{"compound": "NbReS2Te2", "space_group": "Pmn21, orthorhombic", "method": "LAK", "density of states within about 0.4 eV of the Fermi energy [states/eV per atom]": 0.273}
{"compound": "Ti2ZrN3", "space_group": "I4/mmm, tetragonal", "system": "Sn_{Ti}, 1/10 substitution", "method": "LDA", "density of states within about 0.4 eV of the Fermi energy [states/eV per atom]": 0.374}
{"compound": "HfZr3N4", "space_group": "P-3m1, trigonal", "system": "P-3m1-ordered, unlike-pair fraction 12%", "method": "PBEsol", "density of states within about 0.4 eV of the Fermi energy [states/eV per atom]": 0.259, "ΔE relative to the P-3m1 ordered structure (25% unlike pairs) [meV atom⁻¹]": 0.650}
{"compound": "SrCa", "space_group": "P4/mmm, tetragonal", "method": "r²SCAN", "density of states within about 0.4 eV of the Fermi energy [states/eV per atom]": 1.145, "alloy formation energy referenced to the Fm-3m phases of calcium and strontium [meV atom⁻¹]": 16.55}
{"compound": "RhPt", "space_group": "P4/mmm, tetragonal", "method": "r2SCAN+rVV10", "density of states within about 0.4 eV of the Fermi energy [states/eV per atom]": 1.521, "alloy formation energy referenced to the Fm-3m phases of platinum and rhodium [meV atom⁻¹]": -19.16}
{"compound": "NiPt7", "space_group": "Fmmm, orthorhombic", "system": "dopants on nearby sites", "method": "PBEsol", "density of states within about 0.4 eV of the Fermi energy [states/eV per atom]": 1.558, "spin polarization near the Fermi level [%]": -12.95, "net spin magnetisation per cell [Bohr magnetons]": 3.839, "largest local magnetic moment (spin contribution) [Bohr magnetons]": 0.673}
{"compound": "HfNbN2", "space_group": "P-3m1", "system": "neutral N vacancy (next to 6 Hf), 32-atom cell", "method": "vdW-DF2", "density of states within about 0.4 eV of the Fermi energy [states/eV per atom]": 0.297}
{"compound": "ZnIn2", "space_group": "I4/mcm, tetragonal", "system": "Cd_{Zn}, dopant: Cd, 25%", "method": "PBE", "density of states within about 0.4 eV of the Fermi energy [states/eV per atom]": 0.391}
{"compound": "Fe7Co5NiPt", "space_group": "Amm2, orthorhombic", "method": "PBE", "density of states within about 0.4 eV of the Fermi energy [states/eV per atom]": 0.845, "spin polarization near the Fermi level [%]": -61.47, "largest local magnetic moment (spin contribution) [Bohr magnetons]": 2.867}
{"compound": "HfNbB4", "space_group": "Pmmm, orthorhombic", "method": "PBEsol", "density of states within about 0.4 eV of the Fermi energy [states/eV per atom]": 0.241, "Voigt–Reuss–Hill shear modulus [GPa]": 240.4, "modulus of elasticity (Hill average) [GPa]": 562.3, "highest Gamma-point phonon wavenumber of the calculated cell [1/cm]": 832.6, "mixing energy relative to HfB2 and NbB2 in the P6/mmm structure [meV atom⁻¹]": 1.107, "Voigt-Reuss-Hill Poisson ratio ν_VRH": 0.170, "experiment": "Nb0.5Hf0.5B2 (alloy, P6/mmm): Young's modulus 586 GPa (97.4% dense, micro-indentation at 3 N)"}
{"compound": "AgIr", "space_group": "P4/mmm, tetragonal", "method": "WC", "density of states within about 0.4 eV of the Fermi energy [states/eV per atom]": 1.337, "largest local magnetic moment (spin contribution) [Bohr magnetons]": 0.004}
{"compound": "PdBrCl", "space_group": "R3m, rhombohedral", "system": "1/1 superlattice", "method": "r2SCAN+rVV10", "remark": "doubtful", "density of states within about 0.4 eV of the Fermi energy [states/eV per atom]": 1.419}
{"compound": "La3Zn2Ag", "space_group": "P-3m1, trigonal", "method": "r²SCAN", "density of states within about 0.4 eV of the Fermi energy [states/eV per atom]": 0.945, "mixing energy relative to LaZn and LaAg in the Pm-3m structure [meV atom⁻¹]": 7.807}
{"compound": "In6Al", "space_group": "C2/m, monoclinic", "system": "In_{i}^×, 35-atom host supercell", "method": "LDA", "density of states within about 0.4 eV of the Fermi energy [states/eV per atom]": 0.438}
{"compound": "Ba4Mg2In2Si3Ge", "space_group": "Fmm2, orthorhombic", "system": "-0.5% strain applied along the [001] axis", "method": "optB88-vdW", "density of states within about 0.4 eV of the Fermi energy [states/eV per atom]": 0.455}
{"compound": "MoW2N3", "space_group": "R32, rhombohedral", "system": "Cl_{N}, 1/12 substitution", "method": "PBEsol", "density of states within about 0.4 eV of the Fermi energy [states/eV per atom]": 0.474}
{"compound": "rock-salt ScAs", "space_group": "Fm-3m, cubic", "method": "PBE", "density of states within about 0.4 eV of the Fermi energy [states/eV per atom]": 0.146}
{"compound": "rock-salt ScSe", "method": "r²SCAN", "density of states within about 0.4 eV of the Fermi energy [states/eV per atom]": 0.556}
{"compound": "Mo3ReS4Se4", "space_group": "Pm, monoclinic", "system": "under biaxial strain of -2.4% in the (001) plane", "method": "r2SCAN+D3(BJ)", "density of states within about 0.4 eV of the Fermi energy [states/eV per atom]": 0.212, "strain-induced change in total energy [meV atom⁻¹]": 15.17, "avg. in-plane stress (+ = tension) [GPa]": -5.478}
{"compound": "Y2CdHg", "space_group": "P4/mmm, tetragonal", "method": "LDA", "density of states within about 0.4 eV of the Fermi energy [states/eV per atom]": 0.968, "mixing energy relative to YCd and YHg in the Pm-3m structure [meV atom⁻¹]": 1.309}
{"compound": "fcc Ir", "space_group": "Fm-3m, cubic", "method": "PBEsol", "density of states within about 0.4 eV of the Fermi energy [states/eV per atom]": 0.938, "Voigt–Reuss–Hill shear modulus [GPa]": 243.2, "modulus of elasticity (Hill average) [GPa]": 603.7, "C11 [GPa]": 645.8, "C12 [GPa]": 259.6, "C44 [GPa]": 283.9, "experiment": "shear modulus 210 GPa (fcc), Young's modulus 530 GPa (fcc, approximate), C11 580 GPa (single crystal, 300 K), C12 242 GPa (fcc, 298 K), C44 256 GPa (single crystal, 300 K)"}
{"compound": "ZrSnS2Se2", "space_group": "P2/m", "system": "P substituting for Se, 1 in 8", "method": "LDA", "remark": "doubtful", "density of states within about 0.4 eV of the Fermi energy [states/eV per atom]": 0.249}
{"compound": "TaMo3S6Se2", "space_group": "Pm, monoclinic", "system": "under biaxial strain of +2% in the (001) plane", "method": "r2SCAN+rVV10", "density of states within about 0.4 eV of the Fermi energy [states/eV per atom]": 0.229}
{"compound": "B31 RhGe", "method": "SCAN", "density of states within about 0.4 eV of the Fermi energy [states/eV per atom]": 0.418}
{"compound": "Nb3In", "space_group": "Pm-3n", "system": "Zn substituting for In, 1 in 8", "method": "PBEsol", "density of states within about 0.4 eV of the Fermi energy [states/eV per atom]": 1.293}
{"compound": "NbMo", "space_group": "Pm-3m, cubic", "system": "1/1 superlattice", "method": "PBE", "density of states within about 0.4 eV of the Fermi energy [states/eV per atom]": 0.681, "Voigt–Reuss–Hill shear modulus [GPa]": 79.11, "modulus of elasticity (Hill average) [GPa]": 211.6, "Drude plasma energy ħω_p averaged over directions [eV]": 8.217, "bulk resistivity × MFP, directional mean [10⁻¹⁶ Ω m²]": 6.420, "Voigt-Reuss-Hill Poisson ratio ν_VRH": 0.337}
{"compound": "Nb2AlC MAX phase", "space_group": "P63/mmc, hexagonal", "system": "-0.75% biaxial strain in the (0001) plane, indexed on the ordered cell", "method": "LDA", "density of states within about 0.4 eV of the Fermi energy [states/eV per atom]": 0.364}
{"compound": "CdAg", "space_group": "Pm-3m, cubic", "method": "PBEsol", "density of states within about 0.4 eV of the Fermi energy [states/eV per atom]": 0.246, "highest Gamma-point phonon wavenumber of the calculated cell [1/cm]": 160.2}
{"compound": "BeZn2Cu3", "space_group": "P-3m1, trigonal", "method": "WC", "density of states within about 0.4 eV of the Fermi energy [states/eV per atom]": 0.240}
{"compound": "Ti2GeSi3", "space_group": "C222, orthorhombic", "system": "Ga_{Si} (next to 3 Ge, 6 Si and 5 Ti), 1/12 substitution", "method": "PBEsol", "density of states within about 0.4 eV of the Fermi energy [states/eV per atom]": 0.396}
{"compound": "ZrNi5", "space_group": "F-43m", "system": "neutral Ni vacancy (6-fold site), 24-atom cell", "method": "r²SCAN", "remark": "doubtful", "density of states within about 0.4 eV of the Fermi energy [states/eV per atom]": 0.848, "spin polarization near the Fermi level [%]": -47.35}
{"compound": "TiTaNbC3", "space_group": "P-3m1", "system": "Sc substituting for Ta (site 2 of 2), 25% Sc", "method": "LAK", "density of states within about 0.4 eV of the Fermi energy [states/eV per atom]": 0.260}